DFT results

3R-copper scandium oxide
functional: HSE06
calculated minimum direct band gap: 3.68 eV
density: 4.56 g/cm³
E_hull (compound itself excluded from the hull): -13 meV atom⁻¹
measured: optical gap = 3.88 eV (3-layer polytype, powder, UV-vis absorption spectra)

lithium vanadium chloride LiVCl3 (space group #164)
functional: PBE
calculated minimum direct band gap: 0.67 eV

Sc2Pt2SnTe (space group P-4m2)
functional: HSE06
calculated minimum direct band gap: 0.55 eV

HgCuSbSe2S (space group #36)
functional: HSE06
calculated minimum direct band gap: 1.26 eV

gadolinium chloride (GdCl3) (space group #176)
functional: r2SCAN+rVV10
calculated minimum direct band gap: 3.54 eV

sodium lutetium fluoride NaLu2F7 (space group #5)
functional: r2SCAN
calculated minimum direct band gap: 7.50 eV

CsIBrF (space group #99)
functional: HSE06
calculated minimum direct band gap: 2.69 eV

barium bismuth tantalum oxide Ba2BiTaO6 (space group #148)
functional: HSEsol
calculated minimum direct band gap: 3.50 eV
calculated SOC-corrected band gap: 2.90 eV
density: 8.25 g/cm³
E_hull (compound itself excluded from the hull): 14 meV atom⁻¹
measured: Ba2BiTaO6 (R-3): band gap = 3.2 eV (film, 40 nm, optical absorption)

mercury gold sulfide Hg2Au4S3 (space group #72)
functional: HSE06
calculated minimum direct band gap: 1.33 eV

cesium copper indium chloride Cs2CuInCl6 (space group #187)
functional: HSE06
calculated minimum direct band gap: 1.42 eV

cesium lead bismuth sulfide CsPbBiS3 (space group #156)
functional: HSE06
calculated minimum direct band gap: 1.55 eV
calculated SOC-corrected band gap: 1.03 eV

Li5NCl2 (space group #119)
functional: HSE06
calculated minimum direct band gap: 3.87 eV

LiTcO2F4 (space group P-421m)
functional: HSE06
calculated minimum direct band gap: 4.23 eV

Ca3SeS2 (space group #164)
functional: HSE06
calculated minimum direct band gap: 3.93 eV